DFT results

* tetragonal Cu4Ni [I4/m], biaxially strained by -1.2% in the (001) plane: EAM (force field) lowest ω_opt(Γ) (< 0 if imaginary) 159.2 cm⁻¹
* monoclinic Ga4SiO8 [C2/m], chlorine replacing oxygen, lattice site 4i, frac. coords [0.35, 0, 0.54]: r2SCAN with HSE06 band edges zero-phonon line energy E_ZPL for capture of a hole by the defect with charge 0 3.65 eV, Franck–Condon shift for hole capture at charge 0 1.25 eV, average phonon energy for hole capture in charge state 0 58 meV, lower limit of the Huang-Rhys parameter for hole capture at q = 0 21.6, classical NMP hole-capture barrier (initial charge state 0) 1.14 eV, peak emission energy Eem for hole capture at charge 0 (if radiative) 2.39 eV
* CsCaBiO3 [P21/m]: r2SCAN+rVV10 shifted to the HSE06 gap long-wavelength index of refraction 1.95, electronic part of the relative permittivity (εel) 3.79, refractive index at 589 nm 2.02, optical anisotropy Δn in the long-wavelength limit 0.181, birefringence at a wavelength of 589 nm 0.236, constringence 17
* orthorhombic AgDySe2 [P212121]: r2SCAN meta-GGA ⟨ħω_LO⟩ 23 meV
* orthorhombic AlCuNi [Imma]: HISS near-Fermi-level density of states (DOS, window half-width ≈ 0.2 eV) 0.358 states/eV per atom
* monoclinic Zr6As2S [C2/m]: r2SCAN meta-GGA elastic constant C44 78.3 GPa, elastic constant C55 62.4 GPa, elastic constant C66 95.0 GPa, elastic constant C15 2.3 GPa, elastic constant C25 -0.2 GPa, elastic constant C35 -4.9 GPa
* hexagonal CuAuSr2P2 [P-6m2], at the lattice parameters of Sr2NiCuP2: DFT (PBEsol) bulk modulus K 112 GPa
* orthorhombic AlGa3PSb3 [Amm2], at the lattice parameters of Ga3AlPAs3: DFT (PBEsol) lowest ω_opt(Γ) (< 0 if imaginary) -48.79 cm⁻¹
* TaW2O7F2 [C2]: r2SCAN, from the optical spectrum conduction-electron plasma energy 3.40 eV
* InGaY4N6 [Cm]: vdW-DF-cx (remark: doubtful: it includes the strain energy of another functional's geometry) formation enthalpy -1.37 eV atom⁻¹
* orthorhombic Nb2Ba2O7 [Cmc21], hydrogen interstitial, Δμ at the growth limit of lowest defect ΔHf: r2SCAN with HSE06 band edges ΔEf(q = 0) with the Fermi energy at the VBM 1.58 eV, ΔEf(q = -1) with the Fermi energy at the VBM 5.58 eV
* Pt2CuIn [I4/mmm]: r2SCAN+SOC near-Fermi-level density of states (DOS, window half-width ≈ 0.2 eV) 0.277 states/eV per atom, mean Fermi speed 9.427 10⁵ m/s
* perovskite-type rubidium tantalate: vdW-DF3-opt1 average volume per atom 13.1 Å³ per atom; vs experiment: RbTaO3 (C2/m): volume 16.53 Å³/atom (diffraction)
* Nb12MoW3 [I4/mmm]: r2SCAN meta-GGA average volume per atom 17.3 Å³ per atom
* tetragonal AlPd6V [P4/mmm]: r2SCAN meta-GGA electronic density of states at the Fermi level N(EF) 0.58 per eV per atom
* UIr2Ge2 [I4/mmm]: r2SCAN meta-GGA (remark: not the ground state) magnetization M 0.50 Bohr magnetons per atom